Calculated properties

| formula | symmetry | system | theory | remark | result | expt. |
|---|---|---|---|---|---|---|
| tetragonal AgNaIn<sub>2</sub>Se<sub>4</sub> | I-42m | - | HSE | - | enthalpy of formation -0.73 eV per atom | - |
| Tl5Se2Br | I4/mcm | - | r2SCAN+rVV10 | - | average net Bader charge per Tl atom 0.49 e; average net Bader charge per Se atom -0.89 e; average net Bader charge per Br atom -0.67 e | - |
| tetragonal BaCaPt<sub>2</sub>N<sub>2</sub> | P-4m2 | - | MS-PBEl | - | average volume per atom 19.1 Å3/atom | - |
| Zr4GeC2Bi | P-6m2 | - | r²SCAN | - | ρλ figure of merit along the worst transport axis 38.1 ×10⁻¹⁶ Ω m² | - |
| tetragonal NiGe (nickel germanide) | P4/nmm | - | r²SCAN | - | D(E<sub>F</sub>) 0.29 per eV per atom | - |
| MoMn4Al | F-43m | - | r²SCAN | - | interband contribution to ε<sub>2</sub> at 3 eV 21; interband contribution to ε<sub>2</sub> at 5 eV 10 | - |
| Sr2UO4 | Pbam | - | r2SCAN+U | - | U 6d electron count per atom (filled states) 1.5; U 6d-band center vs. VBM (occupied states) -4.93 eV; U 5f electron count per atom (filled states) 2.8; U 5f-band center vs. VBM (occupied states) -1.32 eV; O 2p electron count per atom (filled states) 5.0; O 2p-band center vs. VBM (occupied states) -4.19 eV | - |
| MgMnP2O7 | P21/c | - | r2SCAN+U shifted to the HSE06 gap | - | long-wavelength refractive index 1.64; high-frequency dielectric constant ε<sub>∞</sub> 2.68; index of refraction at 589 nm 1.65; Δn (long-wavelength limit) 0.018; birefringence at 589 nm 0.018; Abbe number V<sub>d</sub> 75 | - |
| Gd3Si5 on Si(111) | - | - | r2SCAN with HSE06 band edges | 4f levels left out | barrier height Φ<sub>Bn</sub> 0.241 eV; barrier height Φ<sub>Bp</sub> 0.878 eV | - |
| rhombohedral Sn<sub>5</sub>O(PO<sub>4</sub>)<sub>6</sub> | R-3 | - | r²SCAN | - | m<sub>e</sub>* in the ab plane 0.98 m₀; m<sub>e</sub>*[001] 1.2 m₀ | - |
| triclinic In<sub>7</sub>NbSe<sub>20</sub> | P1 | - | r2SCAN+rVV10 | - | bulk modulus B 17 GPa | - |
| dry ice (carbon dioxide) | - | pressurized to 0.5 GPa | rev-vdW-DF2 | - | average volume per atom 13.6 Å3/atom | CO2 (Pa-3) at ambient pressure: volume = 14.82 Å³/atom (150 K, diffraction) |
| LaIr4Ge6 | I-42m | - | r²SCAN | - | lightness in the CIE L*a*b* color space 73; CIE 1976 a* coordinate -3; b* coordinate in CIELAB colour space -1; C* 3 | - |
| hexagonal La<sub>2</sub>Pd<sub>7</sub>Al<sub>12</sub> | P-6 | - | r²SCAN | metallic, and in good metals electrons carry most of the heat | ratio of bulk modulus to shear modulus 2.40; longitudinal speed of sound 5.46 km s⁻¹; transverse speed of sound 2.83 km s⁻¹; v<sub>m</sub> 3.16 km s⁻¹; characteristic Debye temperature Θ 365 K; κ<sub>ph</sub>,min 0.93 W/mK | - |
| PdC10N2H10I2 | C2/m | - | r2SCAN+rVV10 | - | ⟨V<sub>Bader</sub>⟩(N) 11.6 Å3; ⟨V<sub>Bader</sub>⟩(H) 6.6 Å3; ⟨V<sub>Bader</sub>⟩(Pd) 21.4 Å3; ⟨V<sub>Bader</sub>⟩(C) 10.8 Å3; ⟨V<sub>Bader</sub>⟩(I) 49.1 Å3 | - |
| LuMn3B2 | P6/mmm | (21-30) surface | r²SCAN | - | specific surface energy 2.30 J/m2 | - |
| rhombohedral Sb<sub>2</sub>S<sub>2</sub>Se | R-3m | - | ωB97X | - | calculated min. direct gap 5.532 eV | Sb2S2Se (alloy, Pnma): band gap = 1.42 eV (film, optical transmission) |
| Cu4Al3 | R-3 | - | r²SCAN | - | Drude plasma frequency 6.01 eV; √⟨v_F²⟩ 10.9 ×10⁵ m/s; interconnect figure of merit ρλ 15.9 ×10⁻¹⁶ Ω m²; ω<sub>p</sub>,min 5.85 eV; maximum plasma energy ħω_p 6.09 eV; resistivity–mean free path product along the best axis 15.7 ×10⁻¹⁶ Ω m² | - |
| amorphous SiCN (atomic ratio Si:C:N = 74:20:6, mass density 2.515 g cm⁻³) | - | - | r2SCAN+rVV10 | a learned potential made the glass | harmonic specific heat at 500 K 0.900 kJ/(kg K); harmonic specific heat at 600 K 0.937 kJ/(kg K) | - |
| Sc4Ni2PdZn | R-3m | - | r²SCAN | - | real part ε<sub>1</sub> of the complex permittivity for 633 nm light 0.56; imaginary permittivity ε″ at 633 nm 8.5 | - |
| orthorhombic HfZr<sub>2</sub>Ga<sub>3</sub>Al<sub>6</sub> | Fmmm | - | GGA-PBEsol | - | bulk modulus B 112 GPa | - |
| trigonal CaMgCu<sub>2</sub>As<sub>2</sub> | P-3m1 | - | HSE06 under pressure (with r2SCAN's cells and pressures) | - | derivative of the minimum direct HSE06 bandgap with respect to ln V -5.58 eV | - |
| C4H4N6S4Zn | P212121 | - | r2SCAN+rVV10 | - | G-modulus 10.4 GPa; Young's modulus of elasticity 26.2 GPa; Poisson's ratio (μ) 0.26; calculated density 2.20 g/cm³; B 17.8 GPa; Ranganathan–Ostoja-Starzewski anisotropy index 0.44 | - |
| orthorhombic Sr<sub>2</sub>GeO<sub>4</sub> (strontium orthogermanate) | Fddd | 600 K | r²SCAN | - | median phonon mean free path for heat conduction 16 nm; κ-weighted median phonon speed 2.7 km s⁻¹; median lifetime of heat-carrying phonons 4.8 ps | - |
| orthorhombic BaCu<sub>2</sub>Se<sub>2</sub> | - | substitutional K on the Ba site, at the defect's most favorable μ limit | r2SCAN with HSE06 band edges | - | defect formation enthalpy with the Fermi energy at midgap -0.36 eV | - |
| Sr5Ga6O14 | P21/c | Dy on Sr's site, site 4e at 0.16 0.09 0.47, in the growth that favours it most | r2SCAN with HSE06 band edges | - | defect formation enthalpy with the Fermi energy at midgap -0.22 eV | - |
| CsNpVBr6 | P312 | - | r2SCAN+U+rVV10 | - | closest V–Br contact distance 2.66 Å; closest Np–Br contact distance 2.89 Å; closest Cs–Br contact distance 3.56 Å | - |
| rhombohedral ZnNiFe<sub>4</sub>O<sub>8</sub> | R3m | 600 K | r2SCAN+U | - | lattice component of thermal conductivity (κ<sub>l</sub>) 9.3 W/mK; isotopically pure κ<sub>ph</sub> 9.3 W/mK; lattice contribution to the thermal conductivity with 100 nm grains 5.4 W/mK; phonon thermal diffusivity 2.6 mm²/s; isochoric volumetric heat capacity 3.64 MJ/(m³ K); heat-capacity-weighted anharmonic linewidth (% of frequency) 3.5 | - |
| tetragonal Mg<sub>11</sub>Zn<sub>4</sub>TiS<sub>16</sub> | I4/mmm | (001) facet | r²SCAN | - | specific surface energy 0.50 J/m2 | - |
| rhombohedral ScSiTe<sub>3</sub> | R-3 | - | rev-vdW-DF2 | - | calculated min. direct gap 0.974 eV | - |
| tetragonal NaMgAsO<sub>4</sub> | I-4 | pressurized to 10 GPa | HISS | - | calculated min. direct gap 7.508 eV | - |
| FeVO4 | Cc | - | r2SCAN+U | - | calculated density 4.52 g/cm³ | FeVO4 (P-1): density = 3.68 g/cm³ |